r2SCAN meta-GGA predicts that the calcium palladium iridium oxide CaPdIrO<sub>6</sub> [P-31c] has an isochoric heat capacity (50 K) of 23.4 J/(mol K), an isochoric heat capacity (100 K) of 63.9 J/(mol K), an isochoric heat capacity (200 K) of 128.7 J/(mol K), an isochoric heat capacity (298 K) of 166.5 J/(mol K), an isochoric heat capacity (600 K) of 207.0 J/(mol K) and an isochoric heat capacity (1000 K) of 217.8 J/(mol K).
Measurements on As2S3 (P21/c) find a heat capacity of 116.3 J/(mol K) (298.15 K, evaluated compilation). r2SCAN+rVV10 gives anorpiment (As2S3) [P-1] an isochoric heat capacity (50 K) of 36.5 J/(mol K), an isochoric heat capacity (100 K) of 67.5 J/(mol K), an isochoric heat capacity (200 K) of 100.5 J/(mol K), an isochoric heat capacity (298 K) of 112.0 J/(mol K), an isochoric heat capacity (600 K) of 121.5 J/(mol K) and an isochoric heat capacity (1000 K) of 123.5 J/(mol K).
r2SCAN meta-GGA predicts that Cs2S2O8 [P21/c] has an isochoric heat capacity (50 K) of 88 J/(mol K), an isochoric heat capacity (100 K) of 127 J/(mol K), an isochoric heat capacity (200 K) of 173 J/(mol K), an isochoric heat capacity (298 K) of 206 J/(mol K), an isochoric heat capacity (600 K) of 259 J/(mol K) and an isochoric heat capacity (1000 K) of 282 J/(mol K).
r2SCAN meta-GGA predicts that AsGeNSr<sub>2</sub> [P2<sub>1</sub>/m] has an isochoric heat capacity (50 K) of 41.5 J/(mol K), an isochoric heat capacity (100 K) of 78.5 J/(mol K), an isochoric heat capacity (200 K) of 105.0 J/(mol K), an isochoric heat capacity (298 K) of 114.0 J/(mol K), an isochoric heat capacity (600 K) of 121.5 J/(mol K) and an isochoric heat capacity (1000 K) of 123.5 J/(mol K).
r2SCAN meta-GGA predicts that the molybdenum iron germanide MoFeGe [F-43m] has an isochoric heat capacity (50 K) of 9.0 J/(mol K), an isochoric heat capacity (100 K) of 33.9 J/(mol K), an isochoric heat capacity (200 K) of 59.1 J/(mol K), an isochoric heat capacity (298 K) of 66.9 J/(mol K), an isochoric heat capacity (600 K) of 72.9 J/(mol K) and an isochoric heat capacity (1000 K) of 74.1 J/(mol K).
r2SCAN meta-GGA predicts that AgO<sub>14</sub>P<sub>4</sub>Ru<sub>2</sub> [P-1] has an isochoric heat capacity (50 K) of 59 J/(mol K), an isochoric heat capacity (100 K) of 136 J/(mol K), an isochoric heat capacity (200 K) of 258 J/(mol K), an isochoric heat capacity (298 K) of 338 J/(mol K), an isochoric heat capacity (600 K) of 452 J/(mol K) and an isochoric heat capacity (1000 K) of 494 J/(mol K).
r2SCAN meta-GGA predicts that Ge<sub>2</sub>HfO<sub>7</sub>Sr [C2] has an isochoric heat capacity (50 K) of 37 J/(mol K), an isochoric heat capacity (100 K) of 94 J/(mol K), an isochoric heat capacity (200 K) of 166 J/(mol K), an isochoric heat capacity (298 K) of 205 J/(mol K), an isochoric heat capacity (600 K) of 251 J/(mol K) and an isochoric heat capacity (1000 K) of 265 J/(mol K).
r2SCAN+rVV10 gives the barium yttrium silver selenide Ba<sub>2</sub>YAg<sub>5</sub>Se<sub>6</sub> [C2/m] an isochoric heat capacity (50 K) of 178 J/(mol K), an isochoric heat capacity (100 K) of 281 J/(mol K), an isochoric heat capacity (200 K) of 329 J/(mol K), an isochoric heat capacity (298 K) of 340 J/(mol K), an isochoric heat capacity (600 K) of 347 J/(mol K) and an isochoric heat capacity (1000 K) of 349 J/(mol K).
r2SCAN+rVV10 predicts that K2MoS4 [Pnma] has an isochoric heat capacity (50 K) of 67.9 J/(mol K), an isochoric heat capacity (100 K) of 112.0 J/(mol K), an isochoric heat capacity (200 K) of 144.9 J/(mol K), an isochoric heat capacity (298 K) of 158.2 J/(mol K), an isochoric heat capacity (600 K) of 170.1 J/(mol K) and an isochoric heat capacity (1000 K) of 172.9 J/(mol K).
r2SCAN meta-GGA predicts that the zirconium zinc nitride Zr<sub>3</sub>Zn<sub>3</sub>N [Fd-3m] has an isochoric heat capacity (50 K) of 39.2 J/(mol K), an isochoric heat capacity (100 K) of 100.1 J/(mol K), an isochoric heat capacity (200 K) of 143.5 J/(mol K), an isochoric heat capacity (298 K) of 158.2 J/(mol K), an isochoric heat capacity (600 K) of 170.1 J/(mol K) and an isochoric heat capacity (1000 K) of 172.9 J/(mol K).
r2SCAN+U gives BaVF6 [P-1] an isochoric heat capacity (50 K) of 46.4 J/(mol K), an isochoric heat capacity (100 K) of 94.4 J/(mol K), an isochoric heat capacity (200 K) of 144.8 J/(mol K), an isochoric heat capacity (298 K) of 168.0 J/(mol K), an isochoric heat capacity (600 K) of 190.4 J/(mol K) and an isochoric heat capacity (1000 K) of 196.0 J/(mol K).
r2SCAN meta-GGA gives lithium zinc phosphide (LiZnP) [F-43m] an isochoric heat capacity (50 K) of 11.4 J/(mol K), an isochoric heat capacity (100 K) of 31.5 J/(mol K), an isochoric heat capacity (200 K) of 55.8 J/(mol K), an isochoric heat capacity (298 K) of 64.8 J/(mol K), an isochoric heat capacity (600 K) of 72.0 J/(mol K) and an isochoric heat capacity (1000 K) of 73.8 J/(mol K).
r2SCAN+rVV10 gives SeSr<sub>3</sub>Te<sub>2</sub> [P-3m1] an isochoric heat capacity (50 K) of 75.6 J/(mol K), an isochoric heat capacity (100 K) of 123.0 J/(mol K), an isochoric heat capacity (200 K) of 142.2 J/(mol K), an isochoric heat capacity (298 K) of 146.4 J/(mol K), an isochoric heat capacity (600 K) of 148.8 J/(mol K) and an isochoric heat capacity (1000 K) of 149.4 J/(mol K).
r2SCAN+rVV10 gives AgSeTeY [Cmm2] an isochoric heat capacity (50 K) of 50.0 J/(mol K), an isochoric heat capacity (100 K) of 80.0 J/(mol K), an isochoric heat capacity (200 K) of 94.0 J/(mol K), an isochoric heat capacity (298 K) of 97.2 J/(mol K), an isochoric heat capacity (600 K) of 99.2 J/(mol K) and an isochoric heat capacity (1000 K) of 99.6 J/(mol K).
r2SCAN+U predicts that inverse weberite MnGaF<sub>5</sub>·2H<sub>2</sub>O has an isochoric heat capacity (50 K) of 42 J/(mol K), an isochoric heat capacity (100 K) of 101 J/(mol K), an isochoric heat capacity (200 K) of 182 J/(mol K), an isochoric heat capacity (298 K) of 221 J/(mol K), an isochoric heat capacity (600 K) of 264 J/(mol K) and an isochoric heat capacity (1000 K) of 283 J/(mol K).
r2SCAN meta-GGA predicts that the sodium manganese titanium sulfide Na<sub>2</sub>MnTiS<sub>4</sub> [P2/m] has an isochoric heat capacity (50 K) of 40.8 J/(mol K), an isochoric heat capacity (100 K) of 111.2 J/(mol K), an isochoric heat capacity (200 K) of 168.8 J/(mol K), an isochoric heat capacity (298 K) of 184.8 J/(mol K), an isochoric heat capacity (600 K) of 196.0 J/(mol K) and an isochoric heat capacity (1000 K) of 198.4 J/(mol K).